Calculated properties

Within LDA, the Rh-Sn compound Rh5Sn3 in #65 is found to have a calculated band gap Eg of 0.0 eV.
Within rVV10, laitakarite (Bi4Se3) in R-3m (+1% biaxial strain in the (0001) plane) is found to have a minimum optical phonon frequency ω_min at the Γ point (imaginary modes negative) of 25.36 cm⁻¹.
Within r²SCAN, MgRuSbO6 in #102 is found to have a bulk-to-shear modulus ratio of 2.06, a longitudinal elastic wave velocity (vl) of 7.38 km/s, a transverse elastic wave velocity vt of 4.00 km/s, a mean acoustic wave velocity of 4.47 km/s, a Debye temperature (ΘD) of 598 K and a minimum lattice thermal conductivity κ_min of 1.7 W m⁻¹ K⁻¹.
Within r²SCAN+U, BiFeIrO6 (bismuth iron iridium oxide) in #163 is found to have a n(Ir 5d) per atom summed over filled states of 6.5, an iridium 5d band centre (filled states only, Fermi level at zero) of -4.05 eV, a n(O 2p) per atom summed over filled states of 4.9 and an oxygen 2p band centre (filled states only, Fermi level at zero) of -3.97 eV.
Within r²SCAN+rVV10 with HSE06 band edges, Al2O3(01-12) (R-3c) deposited on AlAsO4(01-12) (P3121) is found to have a valence band discontinuity ΔEv (positive if higher in Al2O3) of 0.66 eV and a conduction band discontinuity ΔEc (positive if higher in Al2O3) of 2.63 eV.
Within r²SCAN, the Ti-Ir compound Ti5Ir3 in #229 is found to have a crystal density of 11.30 g/cm³, an average nearest-neighbour interatomic distance of 2.690 Å, a lattice parameter a of 6.212 Å and an average nearest-neighbor distance at the 8-coordinate Ir site of 2.690 Å.
Sc3Ni2Ga in P4/mmm was studied in r²SCAN, where its ρ(300 K) equals 23 μΩ-cm.
LaCoAs2 (lanthanum cobalt arsenide) in #65 was studied in r²SCAN, where its magnetization M equals 0.0 μB/atom.
Within PBEsol, ordered Cd0.25Hg0.25Zn0.5Te in #156 (remark: doubtful: the gap is so narrow that the bands may be inverted) is found to have a harmonic mean of the directional hole effective masses of 0.089 m0.
the Mg-Ag compound Mg13Ag3 in #187 was studied in r²SCAN, where its bare Drude plasma energy equals 6.17 eV, its smallest eigenvalue of the unscreened plasma frequency tensor equals 6.10 eV, its energy of the lowest-lying plasmon equals 10.73 eV, its plasmonic FOM (−Re ε/Im ε) at 633 nm equals 1.5, its solar absorptivity of the opaque material equals 17 % and its T_vis of a 10 nm film equals 18 %.
Within r²SCAN+rVV10, ZrSe3 in Cmcm (remark: elastically unstable) is found to have a C11 of 99.4 GPa, a C12 of 7.7 GPa, a C13 of 17.6 GPa, a C22 of 47.0 GPa, a C23 of 15.2 GPa and a C33 of 130 GPa.
BaAuScTe3 (barium gold scandium telluride) in #62 was studied in r²SCAN+rVV10, where its Sc NQCC (absolute value) equals 8.56 MHz and its highest pure quadrupole resonance frequency of scandium equals 1.82 MHz.
Within r²SCAN, Ca4Ni2RuC5 (calcium nickel ruthenium carbide) in #12 is found to have a plasma energy of 2.19 eV, a vF,rms of 2.64 ×10⁵ m/s, a ρλ of 32.3 ×10⁻¹⁶ Ω m², a min. plasma freq. of 0.43 eV, a plasma frequency along the direction where it is highest of 3.46 eV and a resistivity–mean free path product along the best axis of 15.0 ×10⁻¹⁶ Ω m².
ordered Hg0.5Cd0.5S in #115 was studied in r²SCAN with spin–orbit coupling (remark: The undoped crystal's own electrons and holes change the coefficient by 10 μV/K or more up to 10¹⁸ per cm³ at 600 K and up to 10¹⁹ at 900 K, and the second set's often at heavier doping and lower temperature too. Those values, of which some even have their sign reversed, hang on the gap, and on giving electrons and holes the same relaxation time. r2SCAN usually makes a gap too narrow. HSE06 gives these bands a gap of 1.22 eV), where its intrinsic carrier concentration at 600 K equals 4.2e+16 cm⁻³ and its intrinsic carrier concentration at 900 K equals 6.5e+17 cm⁻³.
Within r²SCAN+rVV10, Cr2TaSe6 in C2/m is found to have a size of the spin moment per chromium atom with spin-orbit interaction included of 2.76 μ_B and a total spin moment M_spin with spin–orbit coupling (SOC) of 5.39 μB per formula unit.
Within r²SCAN, a (310) slab of Cu-Au compound CuAu3 in #217 is found to have a workfunction of 5.0 eV.
YInN2 (yttrium indium nitride) in #62 was studied in r²SCAN, where its crystal density equals 6.96 g/cm³, its decomposition energy (negative if stable) equals 172 meV per atom and its crystal binding energy relative to isolated atoms equals 4.88 eV/atom.
A (001) slab of ZrWGe (zirconium tungsten germanide) in #62 (12.4-Å-thick slab) was studied in PBEsol, where its density of states within about 0.2 eV of the Fermi energy equals 0.552 states/eV per atom.
Within r²SCAN, the Nb-Fe-Pt compound Nb3Fe8Pt in #160 is found to have a G-modulus of 90 GPa and an E of 231 GPa.
the W-Zn-Al compound WZnAl2 in #119 was studied in LDA+SOC (remark: without LO-TO splitting), where its highest phonon wavenumber at q = 0 (without LO–TO splitting) equals 367 cm⁻¹.
Within rVV10, 2H-MoTe2 in #194 (ε_[0001] = +1%, uniaxial) is found to have a minimum optical phonon frequency ω_min at the Γ point (imaginary modes negative) of 21.26 cm⁻¹, an average lattice thermal conductivity at 300 K of 14.40 W m⁻¹ K⁻¹, a lattice thermal conductivity perpendicular to the c axis at 300 K of 20.61 W m⁻¹ K⁻¹, a κL along the c axis at 300 K of 1.984 W m⁻¹ K⁻¹ and an isotropic average of the lattice thermal conductivity tensor at 300 K in the absence of isotopic disorder of 15.25 W m⁻¹ K⁻¹. Experimentally, unstrained MoTe2 (P63/mmc) has a thermal conductivity of 19 W/(m K) (single crystal, in the basal plane, 300 K, beam-offset TDTR) and a thermal conductivity of 2.5 W/(m K) (single crystal, along c, 300 K, TDTR).
NaLa2PtO6 (sodium lanthanum platinum oxide) in #14 was studied in r²SCAN, where its formation energy from the elements equals -2.4 eV/atom.
Conduction-band electrons in SnO (tin oxide) in #57 was studied in r²SCAN with spin–orbit coupling, where its peak thermoelectric power factor per relaxation time at 300 K for a thermopower magnitude of 100 μV/K or more equals 14 ×10¹⁰ W/(m K² s).
Within HSE06, Ca6Se3O2 in C2/m (+0.5% biaxial strain in the (001) plane) is found to have a calculated lowest direct bandgap of 1.090 eV.